DFT results

Compound  Space group  System  Method  Result  measured
Cu<sub>4</sub>SnP<sub>10</sub>  No. 160  vacancy-mediated Cu self-diffusion, ion charge: 1, path: the easiest  HSE06 on a learned potential's paths  migration barrier 1.06 eV  -
In6S7  P21/m  +0.75% biaxial strain in the (001) plane  r²SCAN  calculated band gap 0.52 eV  unstrained In6S7 (P21/m): band gap = 0.93 eV (optical band-edge spectroscopy)
C2/m Ni3Sn4(20-1) on C2/c LaNbO4(010)  -  -  r2SCAN+rVV10  shortest interatomic distance across the interface 2.00 Å; interfacial dipole 0.88 eV  -
CrO<sub>2</sub>Cl<sub>2</sub>  No. 4  -  r2SCAN+rVV10  mean Bader effective charge Q<sub>B</sub> of Cr 2.00 e; mean Bader effective charge Q<sub>B</sub> of Cl -0.38 e; mean Bader effective charge Q<sub>B</sub> of O -0.62 e  -
ZnInSbSe  No. 160  -  r2SCAN+rVV10  net spin moment 0.00 μB per atom  -
HoAgSn  No. 186  -  r²SCAN  average Bader volume per Ho atom 17.8 Å^3; average Bader volume per Ag atom 23.4 Å^3; average Bader volume per Sn atom 28.9 Å^3  -
KTl<sub>2</sub>MoF<sub>6</sub>  No. 225  -  r2SCAN+U  Weiss constant θ -0.68 K  -
Cs3Ca2PaO6  C2/m  -  r²SCAN  distance to the convex hull 0.0 meV per atom; E<sub>coh</sub> 5.25 eV/atom; density 5.87 g cm⁻³; ΔH<sub>f</sub> (incl. SOC) -2.789 eV/atom  -